r²SCAN+rVV10 gives amorphous B50N50 at 2.735 g/cm³ (remark: a learned potential made the glass) an average B Born effective charge Z* of 2.21 e and an average N Born effective charge Z* of -2.21 e.
r²SCAN+rVV10 and r²SCAN gives ScSiTe3 in P-31m a Froehlich coupling parameter of the electron polaron of 0.429, a binding energy of the electron polaron of 12 meV, a polaron effective mass m*p (electron) of 0.59 m_e, a Fröhlich coupling constant α for holes of 0.384 and a hole-polaron binding energy Eb of 11 meV.
BLYP gives cadmium(II) sulfide in P3121 a lowest zone-center optical phonon frequency (negative if imaginary) of 25.64 cm-1.
r²SCAN gives Ba3InS4Cl in I4/mcm a lattice parameter along the a axis of 8.407 Å and a c-axis length of 14.494 Å. Experimentally, it has a = 8.361, c = 14.381 Å (296 K, diffraction).
r²SCAN+U predicts that Ba2V3F12 in P-1 has a mean atomic volume of 13.8 Å³ per atom.
r²SCAN+U predicts that RbGdNiO3 in Cmcm has a Gd quadrupolar coupling constant CQ (absolute value) of 642 MHz, a highest pure quadrupole resonance frequency of gadolinium of 336 MHz, a Ni-site Vzz of -14.5 ×10²¹ V/m², an EFG asymmetry (Ni) of 0.31, a Ni quadrupolar coupling constant CQ (absolute value) of 56.8 MHz and a highest pure quadrupole resonance frequency of nickel of 28.9 MHz.
HSE gives Ba2Te2SeS in P1 (-1.2% biaxial strain in the (001) plane) a mean atomic volume of 36.4 Å³ per atom.
r²SCAN predicts that Pd2Pt2Cu5 in P-1 has a ρλ figure of merit along the worst transport axis of 17.5 ×10⁻¹⁶ Ω m².
r²SCAN and HSE06 gives SrCuF6 in P-1 a static dielectric constant ε0 of 9.9.
r²SCAN gives Ba4Pd3Ge in Pmm2 a reflectivity for light of wavelength 450 nm of 41 %, a reflectivity for light of wavelength 550 nm of 43 %, a reflectivity for light of wavelength 633 nm of 41 % and a reflectivity for light of wavelength 650 nm of 41 %.
PET-OMAD-S (machine-learned potential) predicts that Hg5S3SeTe in Imm2 has a mean atomic volume of 27.8 Å³ per atom.
r²SCAN+rVV10 predicts that a film of W2C(101) on YGa2(11-20) has a work of separation of 3.75 J m-2, a minimum atom–atom distance between film and substrate of 2.49 Å and a work function difference (W2C minus YGa2) of -0.22 eV.
r²SCAN gives CaAg6Sn6 in Immm a ⟨V_Bader⟩(Ca) of 15.5 Å3, a ⟨V_Bader⟩(Ag) of 19.7 Å3 and a ⟨V_Bader⟩(Sn) of 25.9 Å3.
r²SCAN+U+rVV10 gives Rb3Fe2Cl9 in P-3m1 a ⟨V_Bader⟩(Rb) of 26.2 Å3, a ⟨V_Bader⟩(Fe) of 9.3 Å3 and a ⟨V_Bader⟩(Cl) of 28.7 Å3.
r²SCAN gives RbSm2CuS4 in Cmcm (at 600 K) a median mean free path (MFP) of heat-conducting phonons of 17 nm, a median group speed of heat-conducting phonon modes of 2.2 km s⁻¹ and a median τph (heat carriers) of 7.0 ps.
r²SCAN gives VMnFe14 in Cmmm a ρλ figure of merit along the worst transport axis of 12.6 ×10⁻¹⁶ Ω m² and a transport spin polarisation of 49 %.
r²SCAN gives crystalline Ag on an a-HfO2 substrate, with 7 O/nm² at the interface (remark: a learned potential made the glass; this method failed its lab check) a WF_eff of 6.389 eV.
r²SCAN gives BaPtSn in C2/m a shear modulus G of 19.6 GPa, an E-modulus of 49.8 GPa, a Poisson's ratio ν of 0.27, a density of 8.51 g/cm3, an incompressibility K of 30.9 GPa and an A^U of 2.6.
the RPA on the volume (on r²SCAN's orbitals) gives MgReN3 in Ama2 a V_RPA of 19.29 Å³ per atom.
r²SCAN+U predicts that SrLaCoO4 in Cmcm has a one-dimensional rms displacement of Sr atoms at 298 K of 0.068 Å, a one-dimensional rms displacement of La atoms at 298 K of 0.064 Å, a one-dimensional rms displacement of Co atoms at 298 K of 0.052 Å and a one-dimensional rms displacement of O atoms at 298 K of 0.085 Å.
r²SCAN predicts that PdGaCrO6 in P42nm has a phonon free energy Fph(50 K) of 76 meV atom⁻¹, a phonon free energy Fph(100 K) of 75 meV atom⁻¹, a phonon free energy Fph(200 K) of 70 meV atom⁻¹, a phonon free energy Fph(298 K) of 57 meV atom⁻¹, a phonon free energy Fph(600 K) of -15 meV atom⁻¹ and a phonon free energy Fph(1000 K) of -165 meV atom⁻¹.
r²SCAN gives LaCuIn2 in I4/mmm a C11 of 106 GPa, a C12 of 46.6 GPa, a C13 of 39.4 GPa, a C33 of 87.9 GPa, a C44 of 33.1 GPa and a C66 of 36.8 GPa.
r²SCAN+rVV10 gives Sr2Ba3CdPb2Te8 in C2/m (remark: doubtful: it includes the strain energy of another functional's geometry) a formation energy from the elements of -1.41 eV atom⁻¹.
GGA-PBEsol predicts that Zr2SiGeO8 in I-4m2 has a shear modulus (VRH average) of 92.11 GPa, an E_VRH of 241.4 GPa, an elastic tensor component C11 of 377.1 GPa, an elastic tensor component C12 of 76.11 GPa, an elastic tensor component C13 of 145.6 GPa and an elastic tensor component C33 of 447.0 GPa.